Measured properties

Experiments find that Rb2ScSi4O10F (I4/m, Z = 4, 298 K, diffraction) has a unit cell volume of 1053 Å³.
Experiment gives CsHgAsS3 (P21/c, Z = 4, 296 K, diffraction) a unit cell volume of 697.5 Å³.
Experiment gives DyNi4B (P6/mmm, 12 atoms per cell, 298 K) a unit cell volume of 149.6 Å³.
Experiments find that Nb4NiS8 (P63/mmc, 26 atoms per cell, single crystal, 294 K, synchrotron single-crystal X-ray diffraction) has a unit cell volume of 450 Å³.
Experiment gives ScPO4 (I41/amd, Z = 4, powder X-ray diffraction) a unit cell volume of 250.2 Å³.
Experiment gives ErAu (Pm-3m, 2 atoms per cell, diffraction) a unit cell volume of 44.16 Å³.
Experiments find that La3AuGeS7 (P63, Z = 2, single crystal, 100 K, single-crystal X-ray diffraction) has a unit cell volume of 550.2 Å³.
Experiment gives UCo2 (MgCu2 type, Fd-3m, 24 atoms per cell) a unit cell volume of 341.5 Å³.
Experiments find that ZrRh3 (Cu3Au type, Pm-3m, 4 atoms per cell) has a unit cell volume of 60.28 Å³.
Experiments find that Ce25Ni49P33 (P-6m2, Z = 1, diffraction) has a unit cell volume of 1690 Å³.
Experiments find that SrCl2 (CaF2 type, Fm-3m, 12 atoms per cell) has a unit cell volume of 341.5 Å³.
Experiment gives V2Ni3O8 (Cmce, Z = 4, diffraction) a unit cell volume of 558.6 Å³.
Experiments find that CaO (face-centred cubic, Fm-3m, Z = 4) has a unit cell volume of 110.4 Å³.
Experiments find that Sn (white tin, I41/amd, 4 atoms per cell, 298 K) has a unit cell volume of 107.4 Å³.
Experiment gives Tl2Ba2Ca2Cu3O10 (2223, I4/mmm, 38 atoms per cell) a unit cell volume of 532.1 Å³.
Experiment gives InFeBr3 (Pnma, Z = 4) a unit cell volume of 558.2 Å³.
Experiment gives Na3VS4 (tetragonal Na3[VS4], P-421c, Z = 8, 130 K, single crystal XRD) a unit cell volume of 1428 Å³.
Experiments find that Cu7As6Se13 (R3, hexagonal axes, 78 atoms per cell, diffraction) has a unit cell volume of 1637 Å³.
Experiment gives Bi6P4PbO20 (P-1, 31 atoms per cell, 293 K, diffraction) a unit cell volume of 431.4 Å³.
Experiment gives TaN (Fm-3m, Z = 4, powder) a unit cell volume of 82.77 Å³.
Experiments find that RbGdO2 (R-3m, hexagonal axes, 12 atoms per cell, diffraction) has a unit cell volume of 213.5 Å³.
Experiment gives Cd7P10 (Fdd2, 136 atoms per cell, diffraction) a unit cell volume of 2922 Å³.
Experiment gives H10PbC4I3NO (P212121, 80 atoms per cell, 100 K, diffraction) a unit cell volume of 1176 Å³.
Experiment gives Rb2SbBr6 (I41/amd, 72 atoms per cell, diffraction) a unit cell volume of 2487 Å³.